DFT results

compound  symmetry  case  method  remark  volume per atom [Å³ per atom]  measured
c-boron nitride  -  under biaxial strain of +1% in the (111) plane  PBE  -  6.1  unstrained BN (F-43m): volume 5.91 Å³/atom (diffraction)
hexagonal aluminum monoselenide  P63/mmc  nonmagnetic calculation  r2SCAN+rVV10  -  25.0  -
rhombohedral boron subphosphide  R-3m  under biaxial strain of -1.2% in the (0001) plane  WC  -  8.5  -
cubic Li2AgSn  Fm-3m  -  MACE-MPA-0 (machine-learned potential)  -  17.2  volume 17.68 Å³/atom (diffraction)
Sc5NiPb3  P63/mcm  -  r2SCAN  -  22.3  -
HfSiO4  Cmmm  -  PBEsol  -  10.1  HfSiO4 (I41/amd): volume 10.73 Å³/atom (diffraction)
tetragonal Cs2MnI4  I-42m  -  r2SCAN+U+rVV10  -  46.3  -
rhombohedral RbLaO2  R-3m  -  r2SCAN  -  19.8  volume 19.82 Å³/atom (diffraction)
Ba3ClF5  P21/m  -  PBE  -  20.4  -
rhombohedral Rb4HCl2  R-3m  -  r2SCAN+rVV10  -  39.5  -
monoclinic Cu2Al4Te7  C2  -  r2SCAN  -  29.3  -
orthorhombic CrFeB2  Amm2  -  r2SCAN  -  8.2  -
trigonal YAl2Si2  P-3m1  -  r2SCAN  -  20.0  volume 20.06 Å³/atom (diffraction)
Gd2CuSi  Fm-3m  -  PBE  -  21.9  -
InAl2N2Sb  I-4m2  -  PET-OMAD-S (machine-learned potential)  -  16.9  -
gallium arsenide  -  under biaxial strain of +1.5% in the (001) plane  Tersoff (force field)  -  23.0  unstrained GaAs (F-43m): volume 22.59 Å³/atom (diffraction)
tetragonal Zr2Co2BiSb  P-4m2  -  r2SCAN+rVV10  -  18.9  -
half-Heusler hafnium nickel tin  -  at 8 gigapascals  PET-OMAD-S (machine-learned potential)  -  17.4  HfNiSn (F-43m) at ambient pressure: volume 18.76 Å³/atom (diffraction)
rhombohedral AgAl  R-3m  -  EAM (force field)  doubtful: it relaxed to a cell whose proportions differ from the given one's by over 8%  16.6  -
tetragonal CsAlSiS4  I-4  -  r2SCAN+rVV10  -  27.3  -
lithium fluoride  -  -  PBE  -  8.4  volume 8.17 Å³/atom (diffraction)
tetragonal Ta3Os2C3  I4/mmm  nonmagnetic calculation  r2SCAN  -  12.0  -
monoclinic NH4HPCl3  C2/m  -  r2SCAN+D4  -  15.7  -
tetragonal NbSiAs  P4/nmm  at 6 gigapascals  PET-OMat-S (machine-learned potential)  -  15.8  NbSiAs (P4/nmm) at ambient pressure: volume 16.04 Å³/atom (diffraction)